Compound  Symmetry  Case  Theory  Remark  Result  expt.
Ca5Sn2As6  Pbam, No. 55  -  r²SCAN+rVV10  -  bulk modulus 50 GPa  -
MgScInSe3  Cmcm  -  HSE06  -  theoretical least direct gap 2.27 eV; theoretical band gap with spin-orbit coupling 1.86 eV  -
LaAl2Si2  P-3m1, No. 164  +3% biaxial strain in the (0001) plane, other dimensions held  PET-MAD-S 1.6 (machine-learned potential)  -  lowest optical phonon at the zone centre (negative if imaginary) 117.9 cm⁻¹  -
P-6m2 TaN(10-11)/R-3m Bi2Te3(0001)  -  -  r²SCAN+rVV10  -  shortest distance across 2.82 Å  -
ordered Sc0.5Ga0.25Al0.25N  Cm, No. 8  -  r2SCAN  -  lattice constant a 11.31 Å; lattice constant b 3.364 Å; lattice constant c 6.049 Å  -
RbSrGaF6  P312, No. 149  -  r2SCAN  -  hole mass (along c) 43 m_e  -
TiRh5  Cmmm, No. 65  -  r2SCAN  -  shear modulus 138 GPa; Young's modulus 352 GPa; Poisson ratio 0.27; density 11.2 g/cm³; hydrostatic bulk modulus 259 GPa; universal anisotropy index 0.46  -
NaTeI4  I-4m2, No. 119  -  r²SCAN+rVV10  -  mean Bader charge (Na) 0.85 e; mean Bader charge (Te) 0.60 e; mean Bader charge (I) -0.36 e  -
a-Zr28.7Hf4.7O66.7  -  -  r²SCAN+rVV10  a learned potential made the glass  Cahill-Pohl minimum thermal conductivity at 300 K 1.1 W/(m K); Cahill-Pohl minimum thermal conductivity at high temperature 1.2 W/(m K); longitudinal speed of sound 5.73 km/s; transverse speed of sound 2.99 km/s  -
AuTe2Cl  Cmcm, No. 63  -  HSE06 + SOC  -  undoped carriers of each sign (300 K) 5.7e+19 per cm³; undoped carriers of each sign (600 K) 8e+19 per cm³; undoped carriers of each sign (900 K) 1.1e+20 per cm³  -
Nd(IO3)3  P21/c, No. 14  Nd monovacancy, in equilibrium with the phases into which the crystal would decompose  r²SCAN with HSE06 band edges  further charges may be stable  formation energy with Fermi level in mid gap 2.85 eV  -
Mg2ZrIr2  Cmmm  -  r2SCAN  -  states at the Fermi level 0.30 per eV per atom  -
RhCuAuIn  Pmmm  -  r2SCAN  -  mean Bader charge (Rh) -0.39 e; mean Bader charge (Cu) 0.19 e; mean Bader charge (Au) -0.59 e; mean Bader charge (In) 0.79 e  -
Ta(110) on Ca-terminated CaZrO3(010)  -  -  r²SCAN+rVV10  -  spacing 2.35 Å  -
2H-AgInO2  P63/mmc, No. 194  -  r2SCAN  -  volume 14.8 Å³/atom  AgInO2 (R-3m): volume = 14.63 Å³/atom (diffraction)
NbSb3O8  Pc, No. 7  at 300 K  r2SCAN  -  lattice thermal conductivity (a) 2.2 W/(m K); lattice thermal conductivity (b) 3.4 W/(m K); lattice thermal conductivity (c) 2.7 W/(m K)  -